Computed values

* cubic BaFeO3 (Pm-3m): DFT (r2SCAN) net moment 0.80 μB per atom [lab value: saturation moment per atom 0.7 μB (cubic perovskite, powder, in a saturating field, magnetisation)]
* Co7Ni6 (R-3m): DFT (r2SCAN) net moment 1.34 μB per atom